formula & space group & system & expt. & functional & result \\
\hline
A15 Nb$_3$Pb & - & - & formation enthalpy = -41.6 kJ/mol (high-temperature direct synthesis calorimetry) & r2SCAN & formation enthalpy 0.0 eV per atom \\
SnCSi$_6$ & R3m & neutral Sn-site vacancy (V$_\text{Sn}$), 32-atom host supercell & - & GFN1-xTB (tight binding) & DOS within ~0.4 eV of E$_F$ 0.331 states/eV per atom \\
Sb$_2$SeCl & R$\bar{3}$m & - & - & r²SCAN+rVV10 & volumetric mass density 4.96 g/cm³; ΔE vs. competing phases 59 meV atom⁻¹; E$_{coh}$ 2.84 eV per atom; density of states at the Fermi energy 0.04 per eV per atom \\
ZnMnTe$_2$ & P$\bar{4}$m2 & - & - & r2SCAN & volumetric mass density 5.21 g/cm³; E$_{coh}$ 2.88 eV per atom \\
SrZrV2O8 & C2/m & - & - & r²SCAN+rVV10 & magnetic moment 0.0 μ_B/atom \\
TmAg2SbS4 & P2 & - & - & r2SCAN & stabilisation energy of the polar phase relative to the non-polar reference 8.4 meV atom⁻¹; ferroelectric switching barrier 14.6 meV atom⁻¹ \\
LiFeAsO4 & Imma & - & - & r²SCAN+U & atomic volume 10 A^3/atom \\
Ag2HgSnSe4 & I-4 & - & - & HSE06 & theoretical minimum direct band gap 0.53 eV \\